## B2La3P3Rh2 (#139)
r2SCAN results
shear modulus: 47.3 GPa
Young's modulus: 124 GPa
Poisson ratio: 0.31
density: 6.26 g/cm³
hydrostatic bulk modulus: 108 GPa
universal anisotropy index: 2.3

## BaHf0.5Ti0.5O3/PbZr0.25Hf0.75O3 on BaHf0.5Ti0.5O3(001)
a dielectric-dependent hybrid+SOC results
remark: this method failed a lab check: barrier for electrons
electron barrier from the first layer into the second: 0.170 eV

## Ti3WC4 (R-3m)
r2SCAN results
permittivity at 633 nm (ε1): 4.9
permittivity at 633 nm (ε2): 12

## CaCu2As2 (Cmme), Zn substituting for Cu (5-fold site), 1 in 12
r2SCAN results
substitution energy: 0.1 eV

## AuAsO4 (C2/c), on the lattice of AuPO4
LDA results
theoretical band gap: 2.1 eV

## Cs2O6P2Ra (#166)
r2SCAN results
electrons per atom (filled shells, Cs 5p): 6.0
band centre from the valence band top (filled shells, Cs 5p): -7.21 eV
electrons per atom (filled shells, P 3p): 1.5
band centre from the valence band top (filled shells, P 3p): -5.02 eV
electrons per atom (filled shells, O 2p): 5.2
band centre from the valence band top (filled shells, O 2p): -2.64 eV

## AgF6Ti (#2)
WC results
theoretical widest gap near the Fermi level: 2.675 eV
theoretical gap between filled and empty levels: 0.157 eV

## Bi5InSr2 (#65)
BLYP results
density of states within about 0.2 eV of the Fermi level: 0.693 states/eV per atom
energy relative to the I4/mmm structure: 9.55 meV/atom

## CdZn3Se2STe (Cm)
r2SCAN results
lowest optical phonon at the zone centre (negative if imaginary): 54.83 cm⁻¹

## In2NiY (#63)
r2SCAN results
highest phonon frequency: 201 cm-1
mean phonon frequency: 130 cm-1
Debye temperature of the mean phonon frequency: 249 K
widest phonon gap: 0 cm-1
zero point energy: 24.2 meV/atom
isochoric specific heat at 298 K: 0.255 J/(g K)

## InSb (#141)
AM05 results
remark: doubtful
mean Fermi velocity: 10.73 10⁵ m/s

## Y4AgZn (P4/mmm)
r2SCAN results
theoretical band gap: 0.0 eV

## AsIn2P (#122), phosphorus vacancy (V_P), in the growth regime where the defect forms most readily
r²SCAN+rVV10 with HSE06 band edges results
remark: further charges may be stable
formation energy with Fermi level in mid gap: 1.70 eV

## Pt2Ga2O7 (Fd-3m)
r2SCAN results
distance to the next valence band: 0.00 eV

## PtS6V2 (#12)
r²SCAN+rVV10 results
energy of formation: -0.8 eV per atom

## pyrite-type RhTe2
r2SCAN results
theoretical band gap with spin-orbit coupling: 0.00 eV
experimental value: band gap = 0 eV (a metal, no gap)